DFT results

According to HSE06, Li2Na2Cs4TeSe3 (space group Fmm2, orthorhombic) (at a pressure of 6 GPa) has an a of 9.258 Å, a lattice constant b of 9.280 Å, a unit-cell edge length c of 15.26 Å, a ρ of 4.844 g cm⁻³, a nearest-neighbor distance averaged over all atoms of 2.953 Å and a shortest Se–neighbor distance in the first coordination shell of 2.687 Å.
At the r²SCAN level, GaMn3Zr2 (space group R-3m, rhombohedral) (at a pressure of 5 GPa) shows an a of 4.861 Å, a unit-cell edge length c of 12.53 Å, a ρ of 8.101 g cm⁻³ and a nearest-neighbor distance averaged over all atoms of 2.585 Å.
According to r²SCAN, Cd on the Ag site in stannite-type silver zinc tin sulfide (substituted fraction x = 1/8) has an a of 5.551 Å, a unit-cell edge length c of 12.06 Å, an average distance from the dopant site to its 4 nearest neighbors of 2.550 Å and a relative change in volume per atom of 1.367 %.
According to PBE+D3, spinel cadmium chromium selenide (space group Fd-3m, cubic) (remark: D3 may have made this false) has an a of 10.699 Å. As measured, it has a = 10.721 Å (spinel).
At the r²SCAN level, GaIrCa2N (space group P4/mmm, tetragonal) shows an a of 5.001 Å, a unit-cell edge length c of 3.787 Å, a ρ of 6.244 g cm⁻³, a nearest-neighbor distance averaged over all atoms of 2.385 Å and an average bond length from Ga to its 8 closest atoms of 3.136 Å.
According to r²SCAN, TaLa2N3O (space group Immm, orthorhombic) has an a of 3.986 Å, a lattice constant b of 4.062 Å, a unit-cell edge length c of 12.84 Å, a ρ of 8.254 g cm⁻³ and a nearest-neighbor distance averaged over all atoms of 2.147 Å.
According to PBE, B1 strontium selenide has an a of 6.302 Å. In experiments on SrSe (Fm-3m), a = 6.226 Å (B1).
At the r²SCAN level, Pd4HfSc3 (space group R-3m, rhombohedral) shows an a of 4.665 Å, a unit-cell edge length c of 22.98 Å, a ρ of 8.500 g cm⁻³, a nearest-neighbor distance averaged over all atoms of 2.802 Å and a minimum nearest-neighbour distance of 2.754 Å.
At the rev-vdW-DF2 level, Cu2CrSe4 (space group Fmm2) shows an a of 7.634 Å, a lattice constant b of 7.637 Å, a unit-cell edge length c of 10.47 Å, a ρ of 5.385 g cm⁻³ and a nearest-neighbor distance averaged over all atoms of 2.310 Å.
At the r²SCAN+D3(BJ) level, Ta2Hf2S5Se3 (space group P3m1, trigonal) shows an a of 3.542 Å, a unit-cell edge length c of 24.03 Å, a ρ of 7.097 g cm⁻³, a nearest-neighbor distance averaged over all atoms of 2.531 Å, a shortest S–neighbor distance in the first coordination shell of 2.490 Å and a longest center-to-vertex distance in the S coordination polyhedron of 2.505 Å.
According to r²SCAN, Bi on the Nb site in NbHf3N4 (space group R-3m, rhombohedral) (substituted fraction x = 1/4) has an a of 3.204 Å, a unit-cell edge length c of 31.85 Å, an average distance from the dopant site to its 6 nearest neighbors of 2.423 Å and a relative change in volume per atom of 3.601 %.
At the r²SCAN level, NiVO4 (space group C2/m) (+3% uniaxial strain along [010]) shows an a of 11.43 Å, a lattice constant b of 3.782 Å, a unit-cell edge length c of 6.402 Å, a ρ of 4.359 g cm⁻³, a nearest-neighbor distance averaged over all atoms of 1.766 Å and a shortest V–neighbor distance in the first coordination shell of 1.625 Å.
At the r²SCAN+rVV10 level, molybdenum(VI) oxide-II (space group P21/m, monoclinic) (-0.5% (001) biaxial strain) shows an a of 3.882 Å, a lattice constant b of 3.668 Å, a unit-cell edge length c of 7.084 Å, a ρ of 4.873 g cm⁻³, a nearest-neighbor distance averaged over all atoms of 1.758 Å and a shortest Mo–neighbor distance in the first coordination shell of 1.674 Å. Experiment gives MoO3 (P21/m) a = 3.954, b = 3.687, c = 7.095 Å (on the paper's own axes). Experiment gives unstrained MoO3 (Pnma) a density of 4.696 g/cm³ (299 K).
At the PBEsol level, AlB2P3 (space group P3m1) (at 7.5 GPa) shows an a of 3.281 Å, a unit-cell edge length c of 17.19 Å, a ρ of 2.933 g cm⁻³, a nearest-neighbor distance averaged over all atoms of 1.999 Å, a shortest B–neighbor distance in the first coordination shell of 1.934 Å and a longest center-to-vertex distance in the B coordination polyhedron of 1.994 Å.
At the PBE level, tetragonal perovskite BTO shows an a of 3.989 Å and a unit-cell edge length c of 4.190 Å. Measurements on it find a = 3.992 Å (perovskite).
According to r²SCAN, Sb substituting for Te (site 1 of 5) in Ga7Te10 (space group R32) (1 in 20) has an a of 14.64 Å, a unit-cell edge length c of 17.89 Å, an average distance from the dopant site to its 3 nearest neighbors of 2.642 Å and a relative change in volume per atom of -0.135 %.
According to r²SCAN, magnesium boron nitride (space group P4/mmm, tetragonal) (+2% (001) biaxial strain) has an a of 3.139 Å, a unit-cell edge length c of 7.790 Å, a ρ of 2.721 g cm⁻³, a nearest-neighbor distance averaged over all atoms of 1.750 Å, a shortest B–neighbor distance in the first coordination shell of 1.342 Å and a longest center-to-vertex distance in the B coordination polyhedron of 1.342 Å. When Mg3BN3 (hexagonal, Mg3BN3(I), low-pressure phase, P63/mmc) is measured, the density is 2.4 g/cm³ (calculated from lattice parameters).
At the HSE06 level, CsH2N (space group P21/m, monoclinic) shows an a of 5.214 Å, a lattice constant b of 4.329 Å, a unit-cell edge length c of 6.762 Å, a ρ of 3.297 g cm⁻³, a nearest-neighbor distance averaged over all atoms of 1.539 Å and an interaxial angle β in the conventional cell of 100.7 °. Experiment gives CsH2N (tetragonal, P4/nmm) a density of 3.7 g/cm³ (298 K).
According to r²SCAN, VTi3Te6 (space group R-3, rhombohedral) has an a of 6.770 Å, a unit-cell edge length c of 19.65 Å, a ρ of 6.133 g cm⁻³ and a nearest-neighbor distance averaged over all atoms of 2.790 Å.
At the r²SCAN level, Zr4PdAu (space group P4/mmm) shows an a of 3.317 Å, a unit-cell edge length c of 11.22 Å, a ρ of 8.987 g cm⁻³, a nearest-neighbor distance averaged over all atoms of 2.941 Å and a minimum nearest-neighbour distance of 2.898 Å.
At the r²SCAN level, Sc on the Ti site (7-fold site) in Ti5Se4 (space group I4/m, tetragonal) (substituted fraction x = 1/15) shows an a of 9.734 Å, a unit-cell edge length c of 3.524 Å, an average distance from the dopant site to its 7 nearest neighbors of 2.735 Å and a relative change in volume per atom of 1.891 %.
According to r²SCAN, WVP2 (space group P-3m1, trigonal) has an a of 3.173 Å, a unit-cell edge length c of 6.330 Å, a ρ of 8.927 g cm⁻³, a nearest-neighbor distance averaged over all atoms of 2.402 Å and an average bond length from W to its 6 closest atoms of 2.460 Å.
At the optB86b-vdW level, alpha-tin monoselenide (space group Pnma, orthorhombic) shows an a of 11.590 Å, a lattice constant b of 4.187 Å and a unit-cell edge length c of 4.455 Å. Experiment gives it a = 11.516, b = 4.151, c = 4.446 Å (295 K, powder XRD, on the paper's own axes).
According to HSE06, spinel magnesium orthogermanate has an a of 8.242 Å, a ρ of 4.395 g cm⁻³, a nearest-neighbor distance averaged over all atoms of 1.859 Å, a shortest O–neighbor distance in the first coordination shell of 1.777 Å and a longest center-to-vertex distance in the O coordination polyhedron of 1.777 Å. When it is measured, a = 8.25 Å (spinel, neutron powder diffraction) and the density is 4.389 g/cm³ (spinel, single crystal, 298 K).